When WMo₂CrC₄ in No. 8 is calculated with r2SCAN, the ΔE_f is -0.09 eV/atom.

When an arsenic-for-selenium substitution (As(Se)) (site 3 of 3) in Mg₃Zn₅S₅Se₃ in No. 156 (sublattice concentration 1/12) is calculated with HSE06 (remark: doubtful), the total spin magnetic moment of the cell is 0.000 μ_B and the largest on-site spin moment is 0.000 μ_B.

When CoPdTe₄ in No. 10 is calculated with r2SCAN+rVV10, the energy of exfoliation is 37.0 meV/Å^2, the layer exfoliation energy (ΔE_exf) is 164 meV atom⁻¹, the monolayer density of states at the Fermi level is 0.28 per eV per atom, the work function of the layer is 5.07 eV and the layer height h from lowest to highest nucleus is 2.99 Å.

When Ba₃NpHf₂O₉ in No. 164 is calculated with HSE06, the calculated minimum direct energy gap is 3.73 eV.

When CuUO₄ in No. 14 (temp. 300 K) is calculated with r2SCAN, the cutoff frequency for 50% of the phonon heat transport in 100 nm grains is 71 1/cm and the cutoff frequency for 90% of the phonon heat transport in 100 nm grains is 229 1/cm.

We ran r2SCAN+U on Mn₃TiO₆ in No. 1 and found that its bulk/shear modulus ratio is 2.17, its longitudinal sound velocity v_L is 6.87 km/s, its sound velocity v_T (shear mode) is 3.67 km/s, its Debye velocity is 4.10 km/s, its Debye temperature θ_D is 550 K and its minimum phonon thermal conductivity is 1.6 W m-1 K-1.

When Pa-3 MgSe2(100) on Fm-3m CaS(100) is calculated with r2SCAN+rVV10, the work of separation is 0.362 J/m2, the shortest nearest-neighbour distance across the interface is 2.89 Å and the interface dipole is 0.562 eV.

We ran r2SCAN on Ag₂UO₂(PO₄)₂ in No. 12 and found that its V_zz(Ag) is -5.97 ×10²¹ V/m², its (V_xx − V_yy)/V_zz at the Ag site is 0.51, its V_zz(P) is -2.20 ×10²¹ V/m² and its (V_xx − V_yy)/V_zz at the P site is 0.41.

When Bi2Nb3S6 in P63/mcm is calculated with HSE06, the calculated bandgap is 0.00 eV.

When WSe₂ in No. 160 is calculated with HSE06+D3, the calculated minimum direct energy gap is 2.26 eV, the crystallographic density D_x is 9.97 g/cm³ and the energy above the lowest-energy combination of other phases is -634 meV atom⁻¹. Experiment gives WSe2 (P63/mmc) a smallest direct gap of 1.62 eV (300 K, piezoreflectance). Experiment gives WSe2 (hexagonal, P63/mmc) a density of 9.2 g/cm³ (298 K).

When Nb₄Sn₃ in No. 220 is calculated with r2SCAN, the shear modulus is 65 GPa and the Young's modulus is 170 GPa.

We ran r2SCAN on Cu6InO8Cl in Fm-3m and found that its magnitude of the In quadrupole coupling constant is 31.9 MHz, its highest nuclear quadrupole resonance frequency of indium is 5.29 MHz, its V_zz(Cl) is -0.43 ×10²¹ V/m², its (V_xx − V_yy)/V_zz at the Cl site is 0.93, its magnitude of the Cl quadrupole coupling constant is 0.858 MHz and its highest nuclear quadrupole resonance frequency of chlorine is 0.487 MHz.

We ran r2SCAN on ScHf₂Zr₃ in No. 189 and found that its Fermi-level DOS including spin-orbit effects is 0.65 per eV per atom and its atomization energy per atom with SOC is 5.47 eV/atom.

We ran r2SCAN on InGa₆As₅Sb₂ in No. 44 (3 GPa) and found that its lowest q = 0 optical phonon frequency ν_opt (minus sign if imaginary) is 31.20 1/cm.

We ran r2SCAN on TlCrOsO₆ in No. 149 and found that its V_zz(Cr) is -0.83 ×10²¹ V/m², its (V_xx − V_yy)/V_zz at the Cr site is 0.81, its magnitude of the Cr quadrupole coupling constant is 3.00 MHz and its highest nuclear quadrupole resonance frequency of chromium is 1.66 MHz.

When V₂WRu₉ in No. 160 is calculated with r2SCAN, the bulk resistivity times mean free path along the axis where the product is largest is 9.56 ×10⁻¹⁶ Ω m².

We ran PET-OMat-S (machine-learned potential) on Tl₃TaTe₄ in No. 217 and found that its lowest q = 0 optical phonon frequency ν_opt (minus sign if imaginary) is 23.61 1/cm.

When Na₄Pa₃UN₈ in No. 166 is calculated with r2SCAN, the NN U–N separation is 2.28 Å, the NN Pa–N separation is 2.30 Å and the NN Na–N separation is 2.71 Å.

When La₂ScPd₃Al₄ in No. 115 is calculated with r2SCAN, the volume-normalised absorption cross-section of a small spherical particle in water over 400–700 nm is 25 μm²/μm³ and the volume-normalised absorption cross-section of a small spherical particle in water over 700–1350 nm is 5.0 μm²/μm³.

We ran r2SCAN+rVV10 on KPd₂Bi₂ in No. 12 and found that its Re(ε) at 633 nm is 0.41 and its ε″(633 nm) is 14.

We ran HSE06 on In(SeO₃)(OH) in No. 2 and found that its calculated minimum direct energy gap is 5.13 eV, its calculated band gap including spin-orbit coupling is 5.12 eV, its crystallographic density D_x is 4.63 g/cm³ and its energy above the lowest-energy combination of other phases is -1 meV atom⁻¹.

When Fm-3m Pd(100) on F-43m ScNiBi(100) is calculated with r2SCAN+rVV10 (remark: this method failed a lab check: work of separation), the work of separation is 3.33 J/m2.

We ran HSE06 on Sc₃Ga₂Al₂N₇ in No. 160 (-1.2% uniaxial deformation along [112̄0]) (remark: doubtful: the result may have an error that comes from the set-up or the analysis) and found that its electron effective mass is 0.44 m_e.

When ZrSi (010) deposited on SrSn₂As₂ (0001) is calculated with r2SCAN+rVV10, the work of separation is 0.89 J/m2, the shortest nearest-neighbour distance across the interface is 2.78 Å and the contact potential difference V_CPD is 0.77 eV.